Calculated properties

Task: estimate the PET-OMAD-S (machine-learned potential) result for minrecordite C2CaO6Zn (remark: without LO-TO splitting).
Answer: highest Γ-point phonon frequency 1398 cm^-1

Q: What does DFT-r2SCAN give for orthorhombic CdP2Si in Pna21 (remark: without LO-TO splitting)?
A: The highest Γ-point phonon frequency is 491 cm^-1.

As measured, AsIn (F-43m) at ambient pressure has a highest zone-centre phonon of 216.3 cm⁻¹ (Raman line scan).
Task: estimate the DFT-PBEsol result for zincblende AsIn (pressurized to 4.5 GPa) (remark: without LO-TO splitting).
Answer: highest Γ-point phonon frequency 229 cm^-1

As measured, AsB (zinc blende, F-43m) at ambient pressure has a highest zone-centre phonon of 698 cm⁻¹ (single crystal, 294 K, Raman spectroscopy).
Task: estimate the DFT-PBEsol result for cubic AsB in F-43m (pressurized to 6 GPa) (remark: without LO-TO splitting).
Answer: highest Γ-point phonon frequency 721 cm^-1

Experimentally, CaCuO2 (infinite-layer, P4/mmm) has a highest zone-centre phonon of 573 cm⁻¹ (film, 300 K, infrared reflectivity).
Q: What does SevenNet-l3i5 (machine-learned potential) give for tetragonal CaCuO2 in P4/mmm (remark: without LO-TO splitting)?
A: The highest Γ-point phonon frequency is 562 cm^-1.

Task: estimate the PET-OMAD-S (machine-learned potential) result for sulvanite Cu3NbSe4 in P-43m (remark: without LO-TO splitting).
Answer: highest Γ-point phonon frequency 308 cm^-1

Q: What does GFN1-xTB (tight binding) give for Al2PAs in R3m (remark: without LO-TO splitting)?
A: The highest Γ-point phonon frequency is 392 cm^-1.

Task: estimate the DFT-r2SCAN result for hexagonal AlRu in P-6m2 (remark: without LO-TO splitting).
Answer: highest Γ-point phonon frequency 391 cm^-1

Q: What does DFT-r2SCAN give for Li3Ba2F7 in P-421m (remark: without LO-TO splitting)?
A: The highest Γ-point phonon frequency is 603 cm^-1.

Q: What does PET-OMAD-S (machine-learned potential) give for chalcopyrite AgAlSe2 (remark: without LO-TO splitting)?
A: The highest Γ-point phonon frequency is 349 cm^-1.

Q: What does DFT-r2SCAN give for cubic AsRhTe in P213 (remark: without LO-TO splitting)?
A: The highest Γ-point phonon frequency is 245 cm^-1.

Task: estimate the SevenNet-l3i5+D3(BJ) (machine-learned potential) result for 1T-SSeSn (remark: without LO-TO splitting).
Answer: highest Γ-point phonon frequency 306 cm^-1

Experiment gives O2Zr (tetragonal, P42/nmc) at ambient pressure a highest zone-centre phonon of 648 cm⁻¹ (powder, Raman spectroscopy).
Q: What does DFT-PBEsol give for tetragonal O2Zr (pressurized to 2.5 GPa) (remark: without LO-TO splitting)?
A: The highest Γ-point phonon frequency is 653 cm^-1.

In experiments on BP (F-43m), the highest zone-centre phonon is 794 cm⁻¹ (zinc blende, 300 K, Raman scattering).
Task: estimate the DFT-PBEsol result for c-BP (remark: without LO-TO splitting).
Answer: highest Γ-point phonon frequency 810 cm^-1

Q: What does r2SCAN+rVV10 give for monoclinic S28Ti9Zr5 in C2/m (remark: without LO-TO splitting)?
A: The highest Γ-point phonon frequency is 376 cm^-1.

Q: What does DFT-PBEsol give for antifluorite Li2Se in Fm-3m (remark: without LO-TO splitting)?
A: The highest Γ-point phonon frequency is 353 cm^-1.

Task: estimate the DFT-PBEsol result for hexagonal GaInO3 in P63/mmc (pressurized to 3 GPa) (remark: without LO-TO splitting).
Answer: highest Γ-point phonon frequency 665 cm^-1

Q: What does DFT-PBEsol give for cubic Mg2Sb in Fm-3m (remark: without LO-TO splitting)?
A: The highest Γ-point phonon frequency is 187 cm^-1.

Task: estimate the MACE-MPA-0 (machine-learned potential) result for rhombohedral AlGaO6Sc2 in R3 (remark: without LO-TO splitting).
Answer: highest Γ-point phonon frequency 655 cm^-1

When unstrained BN (zinc blende (cubic), F-43m) is measured, the highest zone-centre phonon is 1056 cm⁻¹ (Raman scattering).
Q: What does DFT-PBEsol give for c-BN (biaxially strained by +1.5% in the (001) plane) (remark: without LO-TO splitting)?
A: The highest Γ-point phonon frequency is 1028 cm^-1.

Task: estimate the DFT-r2SCAN result for tetragonal F6LiNaRa2 in P4/mmm (remark: without LO-TO splitting).
Answer: highest Γ-point phonon frequency 511 cm^-1

Task: estimate the DFT-PBEsol result for cubic CCdTi3 in Pm-3m (remark: without LO-TO splitting).
Answer: highest Γ-point phonon frequency 673 cm^-1

Task: estimate the DFT-PBEsol result for ZrW3Al2C2 in P3m1 (remark: without LO-TO splitting).
Answer: highest Γ-point phonon frequency 679 cm^-1

Task: estimate the DFT-PBEsol result for cubic AlCu in Pm-3m (remark: without LO-TO splitting).
Answer: highest Γ-point phonon frequency 256 cm^-1